{"compound": "orthorhombic B2 Cr1 Mn1", "space_group": "Amm2", "method": "OFR2", "net moment [μB per atom]": 0.5}
{"compound": "hexagonal Au1 Ge2 In3 Yb3", "space_group": "P-62m", "lab value": "band gap 0 eV (metallic, no gap)", "method": "r2SCAN", "computed band gap [eV]": 0.0}
{"compound": "tetragonal Mo1 Rh1 Ta2", "space_group": "P4/mmm", "method": "r2SCAN", "states at the Fermi level per eV per atom of its element (Ta 5d)": 0.63, "states at the Fermi level per eV per atom of its element (Mo 4d)": 0.27, "states at the Fermi level per eV per atom of its element (Rh 4d)": 0.64}
{"compound": "cubic O6 Ra2 Ti1 Zr1", "space_group": "Fm-3m", "method": "r2SCAN", "r2SCAN gap without the coupling [eV]": 2.78}
{"compound": "Pd8GeBi2", "space_group": "C2/m", "method": "r2SCAN", "states at Fermi level with spin-orbit coupling [per eV per atom]": 0.35}
{"compound": "monoclinic Cr1 Mo2 Pd8", "space_group": "C2/m", "method": "r2SCAN", "remark": "metallic, and in good metals electrons carry most of the heat", "bulk over shear modulus": 2.43, "longitudinal sound speed [km/s]": 5.18, "transverse sound speed [km/s]": 2.67, "mean sound speed [km/s]": 2.99, "Debye temperature [K]": 362, "minimum lattice thermal conductivity [W/(m K)]": 0.97}
{"compound": "InPS4", "space_group": "I-4", "system": "(100) surface", "method": "r2SCAN", "surface energy [J/m²]": 0.3}
{"compound": "monoclinic Au1 La2 O1 P2", "space_group": "C2/m", "system": "holes in the valence band", "method": "r2SCAN + spin-orbit coupling", "remark": "The undoped crystal's own electrons and holes change the coefficient by 10 μV/K or more up to 10¹⁹ per cm³ at 300 K, up to 10²⁰ at 600 K and up to 10²⁰ at 900 K, and the second set's often at heavier doping and lower temperature too. Those values, of which some even have their sign reversed, hang on the gap, and on giving electrons and holes the same relaxation time. r2SCAN usually makes a gap too narrow. HSE06 gives these bands a gap of 0.18 eV", "Seebeck coefficient at 900 K (doping 1e+18 per cm³) [μV/K]": -16, "Seebeck coefficient at 900 K (doping 1e+19 per cm³) [μV/K]": -9, "Seebeck coefficient at 900 K (doping 1e+20 per cm³) [μV/K]": 47, "Seebeck coefficient at 900 K (doping 1e+21 per cm³) [μV/K]": 45}